First-principles data

PBEsol+DMFT run on LaCoZn3 (Pm-3m) finished: Sommerfeld coefficient = 15.690 mJ/(mol K²)
PBEsol+DMFT run on Pd5ZnBi (P4/mmm), (001) plane strained biaxially by +1% finished: Sommerfeld coefficient = 4.697 mJ/(mol K²)
PBEsol+DMFT run on W3VGeSi7 (P4mm) finished: Sommerfeld coefficient = 6.34 mJ/(mol K²)
PBEsol+DMFT run on LaNiO3 (Imma), (001) plane strained biaxially by -4.5% finished: Sommerfeld coefficient = 7.530 mJ/(mol K²); vs measured: LaNiO3 (R-3c): Sommerfeld coefficient = 11.7 mJ/(mol K²) (on a single crystal)
PBEsol+DMFT run on CoNiB2 (Pmn21) finished: Sommerfeld coefficient = 4.196 mJ/(mol K²)
PBEsol+DMFT run on Co2ZnAl3(101) (P4/mmm), 8.2 Å slab finished: Sommerfeld coefficient = 18.228 mJ/(mol K²)
PBEsol+DMFT run on HfVSe2Te2 (P-6m2) finished: Sommerfeld coefficient = 26.496 mJ/(mol K²)
PBEsol+DMFT run on Hf2TiCoV4Ge4 (Amm2), at 10 GPa finished: Sommerfeld coefficient = 18.13 mJ/(mol K²)
PBEsol+DMFT run on GdCo2B2 (I4/mmm) finished: Sommerfeld coefficient = 4.200 mJ/(mol K²)
PBEsol+DMFT run on RhPdGa (I4mm) finished: Sommerfeld coefficient = 3.879 mJ/(mol K²)
PBEsol+DMFT run on La2Co4AsP3 (Amm2) finished: Sommerfeld coefficient = 55.23 mJ/(mol K²)
PBEsol+DMFT run on LaCoGeN(100) (P4/nmm), 5.7 Å slab finished: Sommerfeld coefficient = 17.552 mJ/(mol K²)
PBEsol+DMFT run on Co2Cu3 (C2/m) finished: Sommerfeld coefficient = 57.80 mJ/(mol K²)
PBEsol+DMFT run on Co3Ni2 (P4/mmm) finished: Sommerfeld coefficient = 96.00 mJ/(mol K²)
PBEsol+DMFT run on Ni4Au (R-3m) finished: Sommerfeld coefficient = 133.65 mJ/(mol K²)
PBEsol+DMFT run on YNiSiN (P4/nmm) finished: Sommerfeld coefficient = 4.368 mJ/(mol K²)
PBEsol+DMFT run on CrRu2 (Pnma), (010) surface, 4.0 Å film finished: Sommerfeld coefficient = 24.369 mJ/(mol K²)
PBEsol+DMFT run on ScMo2Al4(101) (I4/mmm), 4.1 Å slab finished: Sommerfeld coefficient = 13.055 mJ/(mol K²)
PBEsol+DMFT run on SrRh5P2 (Immm) finished: Sommerfeld coefficient = 9.320 mJ/(mol K²)
PBEsol+DMFT run on TiAuZn2(110) (Fm-3m), 4.4 Å slab finished: Sommerfeld coefficient = 15.004 mJ/(mol K²)
PBEsol+DMFT run on La2Ni2GeAs (Amm2) finished: Sommerfeld coefficient = 8.310 mJ/(mol K²)
PBEsol+DMFT run on MgYRh2Sn2 (C2/m) finished: Sommerfeld coefficient = 7.752 mJ/(mol K²)
PBEsol+DMFT run on SrMnSi, (100) slab, slab thickness of about 10 Å, indexed in the ordered cell, Sr atoms nearest the surface replaced with La finished: Sommerfeld coefficient = 25.545 mJ/(mol K²)
PBEsol+DMFT run on A15 Mo3Al finished: Sommerfeld coefficient = 4.456 mJ/(mol K²)
PBEsol+DMFT run on Ru2AlSi2 (P-3m1) finished: Sommerfeld coefficient = 7.710 mJ/(mol K²)
PBEsol+DMFT run on Ta2NbTe4 (Pm) finished: Sommerfeld coefficient = 9.653 mJ/(mol K²)
PBEsol+DMFT run on TaNbAsP (Imm2) finished: Sommerfeld coefficient = 0.984 mJ/(mol K²)
PBEsol+DMFT run on MnSi2(001) (I4/mmm), 11.0 Å slab finished: Sommerfeld coefficient = 16.563 mJ/(mol K²)
PBEsol+DMFT run on HfPdGa (P-6m2) finished: Sommerfeld coefficient = 4.686 mJ/(mol K²)
PBEsol+DMFT run on VGeBi (I4mm) finished: Sommerfeld coefficient = 9.918 mJ/(mol K²)
PBEsol+DMFT run on TiCo7 (Fm-3m), (001) plane strained biaxially by -1.5% finished: Sommerfeld coefficient = 46.192 mJ/(mol K²)
PBEsol+DMFT run on RuNiCu5Al (Pmm2), P = 4 GPa finished: Sommerfeld coefficient = 20.256 mJ/(mol K²)